r2SCAN+rVV10 gives BiGaTe (Pm) (remark: without LO-TO splitting) an ω_max(Γ) of 231 1/cm.
PBEsol predicts that La2IrAg (R3m, #160) (remark: without LO-TO splitting) has an ω_max(Γ) of 143 1/cm.
r2SCAN gives Sr2Bi2O5 (Ima2) (remark: has imaginary modes; without LO-TO splitting) an ω_max(Γ) of 571 1/cm.
r2SCAN predicts that LuCaPO (R-3m) (remark: without LO-TO splitting) has an ω_max(Γ) of 538 1/cm.
LDA gives ordered GaP0.25As0.5Sb0.25 (P-4m2, #115) (remark: without LO-TO splitting) an ω_max(Γ) of 346 1/cm.
PBEsol gives TaW2Mo (C2/m, #12) (remark: without LO-TO splitting) an ω_max(Γ) of 248 1/cm.
r2SCAN predicts that KH4C2PO6 (P2_1, #4) (remark: without LO-TO splitting) has an ω_max(Γ) of 3113 1/cm.
r2SCAN predicts that LaPd2F11 (I4/mcm, #140) (remark: has imaginary modes; without LO-TO splitting) has an ω_max(Γ) of 688 1/cm.
PBEsol gives MgHfPtZn (F-43m, #216) (external pressure of 10 GPa) (remark: without LO-TO splitting) an ω_max(Γ) of 303 1/cm.
PET-OMAD-S (machine-learned potential) gives ordered Ga0.2Sc0.4In0.4N (C2/m, #12) (remark: without LO-TO splitting) an ω_max(Γ) of 592 1/cm.
r2SCAN+rVV10 gives Sr4CaTe5 (I4/mmm) (remark: without LO-TO splitting) an ω_max(Γ) of 176 1/cm.
MACE-MPA-0 (machine-learned potential) gives Cd4SnSe5 (I4/mmm, #139) (remark: without LO-TO splitting) an ω_max(Γ) of 141 1/cm.
r2SCAN+U gives SrCrF5 (C2/c) (remark: without LO-TO splitting) an ω_max(Γ) of 596 1/cm.
r2SCAN predicts that Nd2Sn2O7 (Fd-3m) (remark: without LO-TO splitting) has an ω_max(Γ) of 708 1/cm. Measurements on it find a highest zone-centre phonon of 720 cm⁻¹ (Raman).
r2SCAN predicts that magnesium orthogermanate (Mg2GeO4) (Imma, #74) (remark: without LO-TO splitting) has an ω_max(Γ) of 713 1/cm. As measured, Mg2GeO4 (Fd-3m) has a highest zone-centre phonon of 777 cm⁻¹ (powder, Raman).
SevenNet-l3i5 (machine-learned potential) predicts that YScZr (I4mm) (remark: without LO-TO splitting) has an ω_max(Γ) of 172 1/cm.